Calculated properties

[r2SCAN+rVV10] TcF4 in Cmce: mass density = 4.66 g/cm³, decomposition energy ΔEd (compound minus competing phases) = 46 meV per atom, cohesive energy Ec = 4.38 eV/atom
[r²SCAN] cubic LuZrNi4B (lutetium zirconium nickel boride) in F-43m: mass density = 8.43 g/cm³, cohesive energy Ec = 5.09 eV/atom, N(EF) = 0.982 per eV per atom
[PET-OMat-S (machine-learned potential)] orthorhombic intermetallic AgNiAu2Sn2 in Cmcm: compression modulus = 68 GPa
[r²SCAN] tetragonal NaPtGe3 (sodium platinum germanide) in I4mm: heat of formation = -0.27 eV/atom
[Quantum ESPRESSO (PBE, charged gate)] H/Si6/Cl stack (1% tensile strain, 1.65e13 holes/cm²): voltage on the gate = -1.52 V, capacitive equivalent oxide thickness (CET) = 1.81 nm
[a symmetry test for polarity (on r2SCAN's structure)] YF3 in Cmcm: intrinsic coercive electric field Ec = 0.0 MV/cm
[r2SCAN+rVV10] Na2TeCl6 in R-3: mass density = 2.72 g/cm³, decomposition energy ΔEd (compound minus competing phases) = 7 meV per atom, cohesive energy Ec = 2.80 eV/atom
[PET-OMat-S+D3(BJ) (machine-learned potential)] hexagonal NaNbS2 (sodium niobium sulfide) in P63/mmc: average κL at 300 K = 14.14 W/m·K, in-plane (⊥ c) lattice thermal conductivity at 300 K = 18.01 W/m·K, lattice contribution to the c-axis thermal conductivity at 300 K = 6.393 W/m·K, average lattice thermal conductivity of the isotopically pure crystal at 300 K = 14.21 W/m·K
[r2SCAN+rVV10] orthorhombic Th2ScH6 (thorium scandium hydride) in Immm: calculated VBM–CBM gap = 0.00 eV
[a learned potential, quasi-harmonic to first order, on a structure that the potential relaxed and DFT didn't] LiZr2S4 in Fd-3m: direction-averaged linear CTE at 300 K (MLIP) = 7.7 ×10⁻⁶ K⁻¹, MLIP-predicted mean CLTE, 300 K to 1000 K = 8.9 ×10⁻⁶ K⁻¹, Grüneisen γ (300 K, ML potential) = 0.84, αV KT (300 K, ML potential) = 1.48 MPa/K, a-axis CTE at 300 K (MLIP) = 7.7 ×10⁻⁶ K⁻¹, MLIP-predicted axial thermal expansion coefficient αb at 300 K = 7.7 ×10⁻⁶ K⁻¹
[SevenNet-l3i5 (machine-learned potential)] tetragonal ruthenium(IV) oxide (RuO2) in P42/mnm, [001] axis strained uniaxially by -0.5%: volume = 10.8 A^3/atom; vs experiment: unstrained RuO2 (P42/mnm): volume = 10.45 Å³/atom (diffraction)
[PBEsol] tetragonal Ge1 Mo2 Si3 in P4mm: lowest optical phonon frequency at Γ (imaginary shown as negative) = 164.7 cm^-1, basal-plane resistivity due to electron-phonon scattering at 300 K = 18.80 uOhm cm, e-ph resistivity at 300 K (I ∥ c) = 13.22 uOhm cm, total EPC strength λ = 0.092, electronic mean free path at T = 300 K = 33.51 nm
[r2SCAN+U] Mn3Fe2F12 in P2: volume = 12.6 A^3/atom
[r²SCAN] Ti2MoAl5 in P4/mmm: calculated VBM–CBM gap = 0.00 eV
[PBE] hexagonal LuRh3B2 (lutetium rhodium boride) in P6/mmm: mass density = 10.69 g/cm³, decomposition energy ΔEd (compound minus competing phases) = 5 meV per atom, cohesive energy Ec = 6.34 eV/atom, N(EF) = 0.37 per eV per atom
[HSE06+D3] orthorhombic Al1 Br2 Sb1 Zn1 in C2221: net spin moment = 0.00 μB per atom
[r²SCAN] tetragonal intermetallic Sc2Pt2Sn in P4/mbm: net spin moment = 0.00 μB per atom
[vdW-DF3-opt2] cubic SnIrBr (tin iridium bromide) in P213: heat of formation = -0.14 eV/atom
[PET-OMat-S+D3(BJ) (machine-learned potential)] monoclinic Bi4 Sb2 Te9 in C2/m, ultrathin sheet, 1 layer thick: energy of cleavage = 0.39 J/m²
[r²SCAN] tetragonal CaRu2P2 (calcium ruthenium phosphide) in I4/mmm: heat of formation = -1.03 eV/atom
[HSE06] BiCdO2I in P21/m: volume = 23.5 A^3/atom
[HSE06] BiPO4 in P21/m: volume = 13.9 A^3/atom; vs experiment: volume = 13.44 Å³/atom (diffraction)
[r2SCAN+rVV10] tetragonal intermetallic RbCaBi in P4/nmm: mass density = 4.40 g/cm³, cohesive energy Ec = 2.75 eV/atom
[PBEsol] rutile-type silica: heat of formation = -2.82 eV/atom; vs experiment: formation enthalpy = -874.4 kJ/mol, or -3.0207 eV/atom (stishovite, 298 K)
[HSE06] triclinic Br1 Cu1 P4 S3 in P-1: calculated smallest valence-to-conduction band separation at the same k-point = 3.11 eV
[r²SCAN] monoclinic RbNbWO6 (rubidium niobium tungsten oxide) in P2: mass density = 6.12 g/cm³, decomposition energy ΔEd (compound minus competing phases) = 31 meV per atom, cohesive energy Ec = 6.16 eV/atom
[r²SCAN] fcc aluminum: volume = 15.9 A^3/atom; vs experiment: volume = 16.41 Å³/atom (diffraction)
[PBE0@PBE] cubic zinc sulphide, +0.8% equibiaxial strain in (001): calculated minimum direct band gap = 4.098 eV; vs experiment: unstrained ZnS (sphalerite, F-43m): band gap = 3.6 eV (at Γ)
[PBE] rutile SnO2 in P42/mnm, +1.5% biaxial strain in the (001) plane: calculated VBM–CBM gap = 0.53 eV; vs experiment: unstrained SnO2 (rutile, P42/mnm): band gap = 3.7 eV
[r2SCAN, from the Fermi surface] tetragonal Sb2 Si1 Ti5 in I4/mcm: ⟨ωp⟩ = 2.48 eV
[PBE] monoclinic B1 In1 O2 in P21: mass density = 3.48 g/cm³, decomposition energy ΔEd (compound minus competing phases) = 58 meV per atom, cohesive energy Ec = 5.47 eV/atom
[PET-OMAD-S (machine-learned potential)] tetragonal Al1 B1 N2 in P-4m2, -2% equibiaxial strain in (110): strain energy = 9.117 meV per atom, average of the two in-plane principal stresses (tension taken as positive) = -9.426 GPa